P vacancy in La2AgP2O (C2/m) (site 4i at 0.45 0 0.55, in the growth that favours it most) was studied in r²SCAN with HSE06 band edges, where its defect formation energy at the valence band maximum (q = +1) equals 1.11 eV and its defect formation energy at the valence band maximum (q = 0) equals 1.68 eV.

cubic IrGe₂ (Fm3̄m, no. 225) was studied in LDA (remark: without LO-TO splitting), where its ω_max(Γ) equals 190 cm-1.

hexagonal magnesium boron nitride (P6₃/m, no. 176) was studied in PET-OMat-S (machine-learned potential), where its softest optical mode frequency at q = 0 (negative if unstable) equals 215.2 cm-1, its orientation-averaged phonon thermal conductivity at 300 K equals 10.62 W/mK, its lattice contribution to the thermal conductivity normal to the c axis at 300 K equals 10.95 W/mK, its phonon thermal conductivity along the c-axis at 300 K equals 9.966 W/mK and its Tr(κ_L)/3 at 300 K with zero isotopic mass variance equals 10.92 W/mK.

Within r²SCAN, tetragonal Nb₃P (I4̄, no. 82) is found to have a density of 7.80 g cm⁻³, a ΔE vs. competing phases of 28 meV per atom, a cohesion energy of 6.37 eV/atom and a DOS at E_F of 0.65 per eV per atom. Measurements on Nb3P (P42/n) find a density of 7.875 g/cm³ (X-ray).

tetragonal TiAu₄ (I4/m, no. 87) (uniaxial strain ε = +1% along [100]) was studied in HSE06, where its computed band gap equals 0.00 eV.

Within r²SCAN shifted to the HSE06 gap, trigonal CdCoIO₆ (P312, no. 149) is found to have a refractive index in the long-wavelength limit of 2.09, an electronic dielectric constant of 4.35, a refractive index at a wavelength of 589 nm of 2.15, a long-wavelength Δn of 0.173, a birefringence Δn at 589 nm of 0.201 and an Abbe number (ν_d) of 24.

Within r²SCAN, tetragonal WNiRhPt (I4̄m2, no. 119) is found to have an electron occupation of the 5d subshell per platinum atom of 8.8 and an occupied Pt 5d band center relative to the Fermi level of -4.56 eV.

Within r²SCAN+U+rVV10, triclinic Ge₂WF₈ (P1̄, no. 2) is found to have an isochoric specific heat capacity (298 K) of 0.488 kJ/(kg K).

Within r²SCAN, CrPd3Pt4 (I4/mmm) is found to have a principal EFG component V_zz at the Cr site of 1.62 ×10²¹ V/m², an asymmetry parameter of the electric field gradient at Cr of 0.00, an absolute value of eQV_zz/h at the chromium nucleus of 5.88 MHz and a frequency of the uppermost Cr NQR line of 2.94 MHz.

Within r²SCAN with HSE06 band edges, Se vacancy in Cu2CdSiSe3S (Cm) (site 2a at 0.64 0 0.22, in the growth that favours it most) is found to have a defect formation energy at the valence band maximum (q = +2) of 1.40 eV, a defect formation energy at the valence band maximum (q = +1) of 2.23 eV, a defect formation energy at the valence band maximum (q = 0) of 2.00 eV, a defect formation energy at the valence band maximum (q = -1) of 3.54 eV and a defect formation energy at the valence band maximum (q = -2) of 5.33 eV.

cubic Ni₂Al (Fd3̄m, no. 227) (lattice fixed to that of Ni₂In) was studied in HSE06, where its density of states N(E) averaged over approximately E_F ± 0.2 eV equals 0.788 states/eV per atom, its spin polarization near the Fermi level equals -46.61 % and its largest local magnetic moment (spin contribution) equals 0.619 μ_B.

Ba2MgAu (Amm2) was studied in r²SCAN, where its reflectance at 450 nm equals 44 %, its reflectance at 550 nm equals 55 %, its reflectance at 633 nm equals 68 % and its reflectance at 650 nm equals 69 %.

monoclinic NaTl₅Br₆ (C2/m, no. 12) was studied in r²SCAN+rVV10 shifted to the HSE06 gap, where its index of refraction for b-polarized light (589 nm) equals 2.25, its RI at 589 nm (close to the ab-plane normal) equals 2.25 and its principal refractive index at 589 nm (6° from a) equals 2.27.

Holes in PbO (Pnma) was studied in HSE06 + spin-orbit coupling, where its maximum S²σ/τ at 300 K equals 9.3 ×10¹⁰ W/(m K² s), its maximum S²σ/τ at 600 K equals 32 ×10¹⁰ W/(m K² s) and its maximum S²σ/τ at 900 K equals 53 ×10¹⁰ W/(m K² s).

orthorhombic HfZrIr (Pnma, no. 62) was studied in r²SCAN, where its color coordinate L* equals 75, its a* equals -1, its color parameter b* equals 6 and its C* (CIELAB color) equals 6.

Within r²SCAN+U+rVV10, orthorhombic titanium(III) oxychloride (Pmmn, no. 59) is found to have an upper limit of the phonon spectrum of 764 cm-1, a highest LO phonon frequency at Γ of 742 cm-1, a ⟨ω_ph⟩ of 298 cm-1, a Debye characteristic temperature from the first moment of the phonon spectrum of 572 K, a width of the widest forbidden frequency range between phonon bands of 0 cm-1 and a ZPE of 55.4 meV per atom. Measurements on TiOCl (low-temperature dimerised phase, P21/m) find a Debye temperature of 210 K (single crystal, calorimetric, relaxation calorimetry).

cubic Cs₂TlFeF₆ (Fm3̄m, no. 225) was studied in r²SCAN+U, where its shear modulus μ equals 15.5 GPa, its Young's modulus E equals 41.3 GPa, its Poisson ratio equals 0.33, its density equals 5.41 g cm⁻³, its hydrostatic bulk modulus equals 40.5 GPa and its A^U equals 1.0.

rhombohedral TlErS₂ (R3̄m, no. 166) was studied in r²SCAN+rVV10, where its electron effective mass m* equals 0.90 m_e.

Within strained cells' stresses (r²SCAN), Cu4TiSe4 (R3m) (temperature: 300, bands: hse06, carriers: electrons, doping: 19) is found to have a longitudinal (P-wave) modulus fed into AMSET of 89 GPa.

C15 Laves phase BaPd2 (Fd-3m) was studied in r²SCAN, where its width of the photon-energy range with indefinite permittivity equals 0.00 eV, its chroma C* equals 5, its CIE 1976 lightness (L*) equals 77, its color coordinate a* equals 0.00, its b* (yellowness/blueness) equals 5 and its minimum principal-axis plasma energy ħω_p,min equals 2.00 eV.

Within r²SCAN+rVV10, RhSiTe3 (R-3) (at 300 K) is found to have a median free path of the heat carriers of 150 nm, a median group speed of heat-conducting phonon modes of 2.4 km/s and a median relaxation time of heat-carrying phonons of 56 ps.

orthorhombic Zr₂Fe₂Zn (Immm, no. 71) was studied in r²SCAN + spin-orbit coupling, where its orbital magnetic moment of zirconium with spins along c equals -0.001 μ_B.

tetragonal RbLiHgTe₂ (I4̄m2, no. 119) was studied in PET-MAD-S 1.6 (machine-learned potential), where its c44 equals 6.33 GPa, its VRH Poisson's ratio equals 0.306, its v_L (polycrystal) equals 2.300 km/s, its isotropic aggregate V_S equals 1.215 km/s and its elastic-constant Debye temperature T_D equals 126.7 K.

Within r²SCAN+D4, B3 beryllium telluride is found to have a ΔE_f of -0.48 eV/atom.

cubic YMgCu₄ (F4̄3m, no. 216) was studied in r²SCAN, where its computed band gap equals 0.00 eV.

gamma-trititanium pentoxide (C2/c, no. 15) was studied in r²SCAN-L, where its computed band gap equals 0.00 eV. Measurements on Ti3O5 (C2/m) find a band gap of 0.14 eV.

Within r²SCAN, an orthorhombic ordered Ga₀.₅Al₀.₅N(010) slab (Pmc2₁, no. 26) is found to have a CBM depth below vacuum (semi-local functional) of 2.64 eV and a surface semilocal ionization energy of 6.21 eV.

ZnIn2SnAs4 (I-42m) was studied in r²SCAN + spin-orbit coupling, where its valence-band spin-orbit splitting Δ_SO equals 0.32 eV, its valence-band spin splitting equals 0.00 meV, its spin-splitting parameter α of the valence band equals 0.19 eV Å, its conduction band spin-splitting energy equals 0.00 meV and its conduction-band spin-splitting coefficient α equals 0.21 eV Å.

MgPt6B3 (Cm) was studied in r²SCAN, where its absorptive part of the interband relative permittivity at 3 eV equals 14 and its absorptive part of the interband relative permittivity at 5 eV equals 7.9.

Within r²SCAN+rVV10, rhombohedral Na₃Tl₃GeI₈ (R3̄m, no. 166) is found to have an rms thermal displacement of Na atoms parallel to c at 298 K of 0.204 angstrom, a 298 K rms displacement ⟨u_⊥c²⟩^(1/2) of sodium atoms of 0.182 angstrom, an rms thermal displacement of Tl atoms parallel to c at 298 K of 0.173 angstrom, a 298 K rms displacement ⟨u_⊥c²⟩^(1/2) of thallium atoms of 0.204 angstrom, an rms thermal displacement of Ge atoms parallel to c at 298 K of 0.162 angstrom and a 298 K rms displacement ⟨u_⊥c²⟩^(1/2) of germanium atoms of 0.165 angstrom.

Within r²SCAN, tetragonal Au₈Ga (I4/mmm, no. 139) is found to have an electron occupation of the 5d subshell per gold atom of 9.7, an occupied Au 5d band center relative to the Fermi level of -4.51 eV, an electron occupation of the 4s subshell per gallium atom of 1.5, an occupied Ga 4s band center relative to the Fermi level of -6.55 eV, an electron occupation of the 4p subshell per gallium atom of 2.4 and an occupied Ga 4p band center relative to the Fermi level of -4.47 eV.

orthorhombic Ba₂CaPt₂ (Immm, no. 71) was studied in r²SCAN, where its absorptive part of the interband relative permittivity at 0.5 eV equals 26, its absorptive part of the interband relative permittivity at 0.75 eV equals 20, its absorptive part of the interband relative permittivity at 1 eV equals 18, its absorptive part of the interband relative permittivity at 1.25 eV equals 16, its absorptive part of the interband relative permittivity at 1.5 eV equals 13 and its absorptive part of the interband relative permittivity at 2 eV equals 10.